Q: What does r2SCAN+rVV10 give for YPt3(111) (Pm-3m)/SiO2(101) (I-42d) (remark: this method failed a lab check: work of separation)?
A: The work of separation is 1.25 J m⁻².

Task: estimate the r2SCAN result for Ca2Ir5Ga4 (Fmmm).
Answer: bulk modulus B 136 GPa

Q: What does PBEsol give for Hf2ZrRh (P4/mmm) (-1.6% axial strain in the [110] direction)?
A: The N(E) within ~0.2 eV of E_F is 0.890 states/eV per atom, the avg. Fermi velocity v_F is 3.570 10⁵ m/s, the strain energy is 2.181 meV/atom and the applied uniaxial stress (σ > 0 for tension) is -2.199 GPa.

Q: What does PBEsol+DMFT give for PtRh4 (I4/m)?
A: The long-time d-shell moment in the paramagnet (maximum over sites) is 0.139 Bohr magnetons, the maximum equal-time d-shell moment is 1.319 Bohr magnetons and the quasiparticle mass renormalisation is 1.200.

Task: estimate the r2SCAN+rVV10 result for C7H7LaN2O8 (01-1) (P-1) (top layer O, then H (out of HN), CH, O (out of HO), half a plane of C, CO, H (out of HO), N (out of HN), N and C).
Answer: height of occupied surface states above the valence-band maximum (VBM) 0.94 eV and average surface stress (f_xx + f_yy)/2 (positive in tension) -0.1 N/m

Q: What does r2SCAN give for TiP-type ZrAs (P63/mmc)?
A: The bulk modulus B is 126 GPa.

Q: What does r2SCAN+rVV10 give for BaSrCuGe (R3m)?
A: The Ba 5p electron count per atom (filled states) is 6.0, the Ba 5p-band center vs. E_F (occupied states) is -14.16 eV, the Cu 3d electron count per atom (filled states) is 9.8, the Cu 3d-band center vs. E_F (occupied states) is -3.06 eV, the Ge 4s electron count per atom (filled states) is 1.7 and the Ge 4s-band center vs. E_F (occupied states) is -8.16 eV.

Task: estimate the WC result for HfTiNbGe (P4mm).
Answer: N(E) within ~0.2 eV of E_F 0.758 states/eV per atom and avg. Fermi velocity v_F 3.342 10⁵ m/s

Task: estimate the r2SCAN result for NbVFe2Sb2 (Pm).
Answer: elastic constant C46 -0.6 GPa

Task: estimate the r2SCAN result for La8Ga24Al4C (C2/m) (NSP calculation).
Answer: E_f -0.51 eV per atom

Q: What does r2SCAN give for La2PH2I (P-3m1)?
A: The energy above the convex hull is 2 meV/atom, the cohesive energy E_c is 4.22 eV per atom, the crystal density is 5.60 g/cm^3 and the formation enthalpy with spin-orbit coupling is -1.351 eV per atom.

Task: estimate the PBEsol result for chalcopyrite CdGeP2 (I-42d) (-3% (110) biaxial strain).
Answer: wavenumber of the lowest-lying optical phonon at the Brillouin zone centre (negative if imaginary) 53.92 1/cm

Task: estimate the r2SCAN+SOC result for free holes in beta-As2Te3 (remark: The undoped crystal's own electrons and holes change the coefficient by 10 μV/K or more up to 10¹⁸ per cm³ at 300 K, up to 10¹⁹ at 600 K and up to 10²⁰ at 900 K, and the second set's often at heavier doping and lower temperature too. Those values, of which some even have their sign reversed, hang on the gap, and on giving electrons and holes the same relaxation time. r2SCAN usually makes a gap too narrow. HSE06 gives these bands a gap of 0.38 eV).
Answer: absolute Seebeck coefficient S(T = 600 K) at doping level N = 1e+18 cm⁻³ -29 μV/K, absolute Seebeck coefficient S(T = 600 K) at doping level N = 1e+19 cm⁻³ 191 μV/K, absolute Seebeck coefficient S(T = 600 K) at doping level N = 1e+20 cm⁻³ 199 μV/K and absolute Seebeck coefficient S(T = 600 K) at doping level N = 1e+21 cm⁻³ 90 μV/K

Task: estimate the r2SCAN+rVV10 result for amorphous Si83N10H7 at 2.191 g/cm³ (remark: a learned potential made the glass; this method failed its lab check; its conductivities tend to be low).
Answer: Allen–Feldman (AF) thermal conductivity at room temperature 0.676 W/m-K and thermal diffusivity a (T = 300 K) 0.407 mm²/s

Task: estimate the r2SCAN result for Ni3Zn3Ge (R-3m).
Answer: Drude plasma frequency 5.24 eV, Fermi velocity v_F (rms) 5.55 ×10⁵ m/s, ρ_0λ product 10.6 ×10⁻¹⁶ Ω m², minimum plasma frequency 5.21 eV, ω_p,max 5.31 eV and ρ_0λ along the best axis 10.3 ×10⁻¹⁶ Ω m²

Q: What does r2SCAN+rVV10 give for MoP(0001) (P-6m2)/Mg2GeO4(111) (Fd-3m) (remark: this method failed a lab check: work of separation)?
A: The work of separation is 3.33 J m⁻².

Q: What does HSE06 give for TiNbMo2O6 (R3) (at 10 GPa)?
A: The maximum local spin moment is 1.908 Bohr magnetons.

Task: estimate the r2SCAN+rVV10 with HSE06 band edges result for S on Bi's site in KBiS2 (R-3m) (remark: further charges may be stable).
Answer: (-1/+1) thermodynamic transition level above the valence band edge 1.11 eV and (-1/+1) thermodynamic transition level below the conduction band edge 1.03 eV

Task: estimate the r2SCAN result for MgIn3Sn4 (P4/mmm).
Answer: Drude plasma frequency 8.02 eV, Fermi velocity v_F (rms) 11.7 ×10⁵ m/s, ρ_0λ product 9.49 ×10⁻¹⁶ Ω m², minimum plasma frequency 6.22 eV, ω_p,max 8.78 eV and ρ_0λ along the best axis 8.28 ×10⁻¹⁶ Ω m²

Task: estimate the HSE06 result for C17H12O5 (P21).
Answer: theoretical smallest direct gap 3.24 eV and theoretical E_g (with SOC) 3.24 eV

Q: What does r2SCAN give for CuAsSe (Pbcn) (remark: may be too low, without LO-TO splitting)?
A: The phonon cut-off frequency ν_max is 280 1/cm.

Task: estimate the r2SCAN+rVV10 with HSE06 band edges result for a TiAl3(112) (I4/mmm) contact to BaH2(100) (Pnma) (remark: this method failed a lab check: a barrier's change between two metals on one substrate).
Answer: n-type Schottky barrier height 1.36 eV and p-type Schottky barrier height 2.53 eV

In the lab, Cl (Cmce) shows a volume of 27.89 Å³/atom (55 K, diffraction).
Q: What does optB88-vdW give for Cl (I4/mmm)?
A: The cell volume per atom is 22.8 Å³ per atom.

Q: What does MACE-MPA-0 (machine-learned potential) give for HfZrRu2Sb2 (P-4m2)?
A: The Voigt–Reuss–Hill shear modulus is 19.80 GPa, the Young's modulus (Voigt–Reuss–Hill average) is 56.85 GPa, the c11 is 175.7 GPa, the c12 is 166.2 GPa, the c13 is 98.47 GPa and the c33 is 245.9 GPa.

Task: estimate the optB88-vdW result for Au2Zn (I4/mmm).
Answer: E_f -0.16 eV per atom

Q: What does r2SCAN+rVV10 give for C11H4O3S2 (P21)?
A: The G-modulus is 8.2 GPa, the tensile modulus is 20.7 GPa, the Poisson's ratio σ is 0.26, the crystal density is 1.77 g/cm^3, the bulk modulus −V(∂P/∂V) is 12.5 GPa and the universal elastic anisotropy index is 2.2.

Q: What does r2SCAN+rVV10 give for K2Pt(110) (Fm-3m)/Gd2O3(110) (Ia-3)?
A: The work of separation is 1.03 J m⁻², the closest atomic contact across the interface is 2.57 angstrom and the interfacial dipole shift is -0.06 eV.

Task: estimate the r2SCAN with HSE06 band edges result for H(i) in baddeleyite-type TiO2 (P2_1/c) (remark: further charges may be stable).
Answer: zero-phonon line for hole capture in charge state 0 3.44 eV, E_rel (h⁺ capture at q = 0) 0.42 eV, mean phonon energy ħω for hole capture at q = 0 81 meV, S (Huang–Rhys, lower bound) for h⁺ capture at q = 0 5.2, classical hole capture barrier (q = 0) 5.36 eV and peak photon energy emitted if hole capture by the 0 charge state is radiative 3.02 eV

Q: What does r2SCAN+rVV10 give for C5H15NO7P2 (P-1)?
A: The cell volume per atom is 8.4 Å³ per atom.

Task: estimate the HSE06 result for Cs2LiSrBr5 (Cmc2_1).
Answer: theoretical electronic band gap 5.50 eV

Task: estimate the r2SCAN result for Co2Ni2Ga (R-3m).
Answer: magnitude of the Ni quadrupole coupling constant 9.15 MHz, highest ν_NQR(Ni) 4.57 MHz, Ga-site V_zz 1.09 ×10²¹ V/m², asymmetry parameter η of the Ga EFG tensor 0.00, magnitude of the Ga quadrupole coupling constant 4.52 MHz and highest ν_NQR(Ga) 2.26 MHz

Q: What does SevenNet-0 (machine-learned potential) give for Ba2ZnSn (Fm-3m)?
A: The cell volume per atom is 37.2 Å³ per atom.